{"formula": "ZrTi₂N₃", "sg": "No. 139", "xc": "r2SCAN meta-GGA", "lowest optical-branch frequency at the BZ center (negative for an imaginary mode) [cm⁻¹]": 187.9, "orientation-averaged linear thermal expansion coefficient αL(300 K) [10⁻⁶/K]": 6.979, "mode-averaged Grüneisen parameter at T = 300 K": 1.859, "Cp at 300 K [J/(mol K)]": 117.12, "entropy at 298.15 K [J/(mol K)]": 105.84}
{"formula": "Mg₂EuH₆", "sg": "No. 123", "xc": "r2SCAN meta-GGA", "formation energy relative to the convex hull [meV/atom]": 0.0, "cohesion energy [eV atom⁻¹]": 2.60, "electronic DOS g(EF) [per eV per atom]": 0.011, "unrenormalized Sommerfeld coefficient γ0 [mJ/(mol K²)]": 0.27, "crystal density [g/cm^3]": 3.10}
{"formula": "ZnAu₂Nb", "sg": "No. 225", "xc": "PBEsol+DMFT", "electronic specific heat coefficient Cel/T [mJ/(mol K²)]": 6.548}
{"formula": "Rh₁₂PtCo₂", "sg": "No. 87", "xc": "PBEsol+DMFT", "electronic specific heat coefficient Cel/T [mJ/(mol K²)]": 91.84}
{"formula": "IrVSe₄", "sg": "No. 12", "xc": "PBEsol+DMFT", "electronic specific heat coefficient Cel/T [mJ/(mol K²)]": 34.320}
{"formula": "LaAg3Al2", "sg": "Cmcm", "xc": "r2SCAN meta-GGA", "formation energy relative to the convex hull [meV/atom]": 49, "cohesion energy [eV atom⁻¹]": 3.60, "electronic DOS g(EF) [per eV per atom]": 0.43, "unrenormalized Sommerfeld coefficient γ0 [mJ/(mol K²)]": 6.06, "crystal density [g/cm^3]": 6.90}
{"formula": "TiNb3", "sg": "P2/m", "measured": "Ti0.25Nb0.75 (alloy, Im-3m): Sommerfeld coefficient 10.22 mJ/(mol K²) (low-temperature specific heat)", "xc": "r2SCAN with the coupling to phonons", "r2SCAN electronic specific heat coefficient γ, including any spin-orbit correction [mJ/(mol K²)]": 29.57}
{"formula": "BiTe", "sg": "P-3m1", "xc": "r2SCAN+rVV10", "heat capacity Cv at 50 K [J/(mol K)]": 32.4, "heat capacity Cv at 100 K [J/(mol K)]": 44.2, "heat capacity Cv at 200 K [J/(mol K)]": 48.4, "heat capacity Cv at 298 K [J/(mol K)]": 49.2, "heat capacity Cv at 600 K [J/(mol K)]": 49.8, "heat capacity Cv at 1000 K [J/(mol K)]": 49.8}
{"formula": "RuCoAl2", "sg": "P4/mmm", "xc": "PBEsol+DMFT", "electronic specific heat coefficient Cel/T [mJ/(mol K²)]": 5.104}
{"formula": "Cu₃SrSi", "sg": "No. 129", "xc": "r2SCAN meta-GGA", "formation energy relative to the convex hull [meV/atom]": 57, "cohesion energy [eV atom⁻¹]": 3.83, "electronic DOS g(EF) [per eV per atom]": 0.49, "unrenormalized Sommerfeld coefficient γ0 [mJ/(mol K²)]": 5.80, "crystal density [g/cm^3]": 5.81}
{"formula": "Al₃Y₈Ge₉", "sg": "No. 12", "xc": "r2SCAN meta-GGA", "formation energy relative to the convex hull [meV/atom]": 12, "cohesion energy [eV atom⁻¹]": 4.75, "electronic DOS g(EF) [per eV per atom]": 0.43, "unrenormalized Sommerfeld coefficient γ0 [mJ/(mol K²)]": 20.4, "crystal density [g/cm^3]": 5.60}
{"formula": "amorphous Ni76P14Ta10", "xc": "r2SCAN meta-GGA", "remark": "a learned potential made the glass", "vibrational entropy (300 K) [k_B per atom]": 3.61, "energy of zero-point motion [meV/atom]": 38.0}
{"formula": "Fe2Rh4InGa", "sg": "P4/mmm", "xc": "r2SCAN meta-GGA", "formation energy relative to the convex hull [meV/atom]": 6, "cohesion energy [eV atom⁻¹]": 5.00, "electronic DOS g(EF) [per eV per atom]": 0.41, "unrenormalized Sommerfeld coefficient γ0 [mJ/(mol K²)]": 7.84, "crystal density [g/cm^3]": 10.37}
{"formula": "TiPS", "sg": "Immm", "xc": "r2SCAN meta-GGA", "formation energy relative to the convex hull [meV/atom]": 21, "cohesion energy [eV atom⁻¹]": 4.86, "electronic DOS g(EF) [per eV per atom]": 0.13, "unrenormalized Sommerfeld coefficient γ0 [mJ/(mol K²)]": 0.90, "crystal density [g/cm^3]": 3.97}
{"formula": "AgSeF₆", "sg": "No. 225", "xc": "r2SCAN meta-GGA", "heat capacity Cv at 50 K [J/(mol K)]": 58.4, "heat capacity Cv at 100 K [J/(mol K)]": 110.4, "heat capacity Cv at 200 K [J/(mol K)]": 160.0, "heat capacity Cv at 298 K [J/(mol K)]": 179.2, "heat capacity Cv at 600 K [J/(mol K)]": 193.6, "heat capacity Cv at 1000 K [J/(mol K)]": 197.6}
{"formula": "TiSi₂O₆", "sg": "No. 5", "xc": "DFT (PBEsol)", "mode-averaged Grüneisen parameter at T = 300 K": 0.431, "Cp at 300 K [J/(mol K)]": 145.80, "entropy at 298.15 K [J/(mol K)]": 155.43}
{"formula": "Ga₂ZnAuCu₅", "sg": "No. 36", "xc": "r2SCAN meta-GGA", "formation energy relative to the convex hull [meV/atom]": 82, "cohesion energy [eV atom⁻¹]": 3.40, "electronic DOS g(EF) [per eV per atom]": 0.27, "unrenormalized Sommerfeld coefficient γ0 [mJ/(mol K²)]": 5.85, "crystal density [g/cm^3]": 9.74, "formation energy per atom including spin-orbit coupling [eV atom⁻¹]": -0.062}
{"formula": "Sn₂PtLa", "sg": "No. 11", "xc": "r2SCAN meta-GGA", "formation energy relative to the convex hull [meV/atom]": 0.0, "cohesion energy [eV atom⁻¹]": 4.98, "electronic DOS g(EF) [per eV per atom]": 0.36, "unrenormalized Sommerfeld coefficient γ0 [mJ/(mol K²)]": 3.36, "crystal density [g/cm^3]": 9.37, "formation energy per atom including spin-orbit coupling [eV atom⁻¹]": -0.933}
{"formula": "Bi₂Sr₂O₅", "sg": "No. 11", "measured": "Bi2Sr2O5 (phase not stated): standard entropy 261.2 J/(mol K) (298.15 K, low-temperature heat capacity)", "xc": "r2SCAN meta-GGA", "vib. entropy (50 K) [J/(mol K)]": 32.4, "vib. entropy (100 K) [J/(mol K)]": 90.0, "vib. entropy (200 K) [J/(mol K)]": 187.2, "vib. entropy (298 K) [J/(mol K)]": 259.2, "vib. entropy (600 K) [J/(mol K)]": 402.3, "vib. entropy (1000 K) [J/(mol K)]": 513.9}
{"formula": "Al₂B₄N₃P₃", "sg": "No. 21", "xc": "PET-OMAD-S (machine-learned potential)", "lowest optical-branch frequency at the BZ center (negative for an imaginary mode) [cm⁻¹]": 173.4, "orientation-averaged linear thermal expansion coefficient αL(300 K) [10⁻⁶/K]": 4.995, "mode-averaged Grüneisen parameter at T = 300 K": 1.048, "Cp at 300 K [J/(mol K)]": 183.2, "entropy at 298.15 K [J/(mol K)]": 128.5}
{"formula": "Ni₂La₃S₆", "sg": "No. 139", "case": "+2.4% biaxial strain in the (001) plane", "xc": "PBEsol+DMFT", "electronic specific heat coefficient Cel/T [mJ/(mol K²)]": 52.02}
{"formula": "Al₃CuMg₃Ge₂", "sg": "No. 189", "xc": "r2SCAN meta-GGA", "formation energy relative to the convex hull [meV/atom]": 60, "cohesion energy [eV atom⁻¹]": 3.25, "electronic DOS g(EF) [per eV per atom]": 0.30, "unrenormalized Sommerfeld coefficient γ0 [mJ/(mol K²)]": 6.39, "crystal density [g/cm^3]": 3.88}
{"formula": "TiNiSb", "sg": "F-43m", "xc": "r2SCAN meta-GGA", "vib. entropy (50 K) [J/(mol K)]": 7.8, "vib. entropy (100 K) [J/(mol K)]": 30.6, "vib. entropy (200 K) [J/(mol K)]": 70.5, "vib. entropy (298 K) [J/(mol K)]": 97.5, "vib. entropy (600 K) [J/(mol K)]": 148.2, "vib. entropy (1000 K) [J/(mol K)]": 186.0}
{"formula": "Cu₂SrAs₂", "sg": "No. 139", "measured": "Sommerfeld coefficient 2.2 mJ/(mol K²) (below 3.5 K, by relaxation calorimetry, on a single crystal)", "xc": "r2SCAN meta-GGA", "formation energy relative to the convex hull [meV/atom]": 11, "cohesion energy [eV atom⁻¹]": 3.66, "electronic DOS g(EF) [per eV per atom]": 0.35, "unrenormalized Sommerfeld coefficient γ0 [mJ/(mol K²)]": 4.10, "crystal density [g/cm^3]": 6.38}
{"formula": "WC-type niobium mononitride (NbN)", "case": "-3% uniaxial strain along [11-20]", "measured": "unstrained NbN (phase not stated): Sommerfeld coefficient 2.6 mJ/(mol K²) (low-temperature specific heat)", "xc": "PBEsol+DMFT", "electronic specific heat coefficient Cel/T [mJ/(mol K²)]": 0.278}
{"formula": "Ti6Al2O", "sg": "Fm-3m", "xc": "DFT (PBEsol)", "lowest optical-branch frequency at the BZ center (negative for an imaginary mode) [cm⁻¹]": 170.9, "orientation-averaged linear thermal expansion coefficient αL(300 K) [10⁻⁶/K]": 7.575, "mode-averaged Grüneisen parameter at T = 300 K": 1.338, "Cp at 300 K [J/(mol K)]": 195.48, "entropy at 298.15 K [J/(mol K)]": 200.52}
{"formula": "Ti₂Si₅", "sg": "No. 115", "xc": "PET-MAD, harmonic, at constant volume, on a structure that the potential relaxed and DFT didn't", "harmonic heat capacity at 298 K by a learned potential [J/(mol K)]": 147.0}
{"formula": "Tc₂CaCs₃O₈", "sg": "No. 164", "xc": "r2SCAN meta-GGA", "formation energy relative to the convex hull [meV/atom]": 58, "cohesion energy [eV atom⁻¹]": 4.82, "electronic DOS g(EF) [per eV per atom]": 0.50, "unrenormalized Sommerfeld coefficient γ0 [mJ/(mol K²)]": 16.7, "crystal density [g/cm^3]": 4.51}
{"formula": "PdHf₂N", "sg": "No. 160", "xc": "PBEsol+DMFT", "electronic specific heat coefficient Cel/T [mJ/(mol K²)]": 5.324}
{"formula": "Au₃Sr₂Si", "sg": "No. 25", "xc": "r2SCAN meta-GGA", "formation energy relative to the convex hull [meV/atom]": 31, "cohesion energy [eV atom⁻¹]": 3.82, "electronic DOS g(EF) [per eV per atom]": 0.37, "unrenormalized Sommerfeld coefficient γ0 [mJ/(mol K²)]": 5.28, "crystal density [g/cm^3]": 8.87, "formation energy per atom including spin-orbit coupling [eV atom⁻¹]": -0.736}
{"formula": "Sr2AgSn8", "sg": "P4/mmm", "xc": "r2SCAN meta-GGA", "formation energy relative to the convex hull [meV/atom]": 135, "cohesion energy [eV atom⁻¹]": 3.16, "electronic DOS g(EF) [per eV per atom]": 0.46, "unrenormalized Sommerfeld coefficient γ0 [mJ/(mol K²)]": 12.1, "crystal density [g/cm^3]": 6.65, "formation energy per atom including spin-orbit coupling [eV atom⁻¹]": -0.198}
{"formula": "CuCaO₂", "sg": "No. 123", "xc": "PBEsol+DMFT", "electronic specific heat coefficient Cel/T [mJ/(mol K²)]": 3.760}